{"compound": "In2Ba2O5", "space_group": "#25", "method": "r2SCAN", "bulk modulus [GPa]": 108}
{"compound": "PbNaCsF6", "space_group": "#149", "method": "r2SCAN+rVV10", "bulk modulus [GPa]": 22}
{"compound": "CsNaMg2Sb2", "space_group": "P-3m1", "method": "SevenNet-l3i5 (machine-learned potential)", "bulk modulus [GPa]": 17}
{"compound": "GaZnAgTe3", "space_group": "#8", "method": "r2SCAN+rVV10", "bulk modulus [GPa]": 50}
{"compound": "La3Cu2Ga7", "space_group": "R-3m", "method": "r2SCAN", "bulk modulus [GPa]": 82}
{"compound": "Ni5Rh3", "space_group": "#119", "method": "r2SCAN", "remark": "doubtful", "bulk modulus [GPa]": 223}
{"compound": "Zn2FeRh3O8", "space_group": "R-3m", "method": "r2SCAN+U", "bulk modulus [GPa]": 196}
{"compound": "hP12-WB2", "space_group": "#194", "experimental value": "bulk modulus = 349 GPa (powder, ultrasonic)", "method": "optB86b-vdW", "bulk modulus [GPa]": 326}